Computed values

Crystal, Symmetry, System, observed, Method, Remark, Calculated VBM–CBM gap [eV]
Rb3Sc2AlSb3H3, R3, -, -, LDA, -, 1.49
RuCu3, P-6m2, -, -, HISS+SOC, -, 0.00
4H-SnS2, P6_3mc, at 4 GPa, "SnS2 (4-layer polytype, P63mc) at ambient pressure: band gap 2.22 eV (optical absorption)", HSE06+D3(BJ), -, 1.76
Hf2S, P6_3/mmc, "(0001) plane strained biaxially by +1.5%, remaining dimensions unchanged", -, HSE, -, 0.00
AgMg2GaTe4, I-4, -, -, GW (G₀W₀@r2SCAN), -, 2.39
BaZn2(PO4)2, P2_1/c, -, -, HSE, -, 6.12
SrAu2O4, I41/a, -, -, HSE, -, 3.25
Ba4SnS5, I4/m, -, -, r2SCAN+rVV10, -, 1.94
Sr2CuO2F, R-3m, -, -, HSE, -, 3.83
TiSnS3Se, Cm, -, -, HSE06+D3(BJ), doubtful, 0.50
C12H8FeN2, P2_1/m, -, -, HSE, -, 4.37
Rh3GaB, P6_3/mmc, -, -, r²SCAN, -, 0.00
Ce5UN6, C2/m, -, -, HSE, -, 0.00
Nb2PtPd, P4/mmm, -, -, HSEsol+SOC, -, 0.00
La3YSe4, Cmmm, -, -, HSE, -, 0.00
YBiV2O8, I-4m2, -, "Bi0.5Y0.5VO4 (alloy, I41/amd): band gap 2.7 eV (diffuse reflectance onset)", HSE, -, 4.18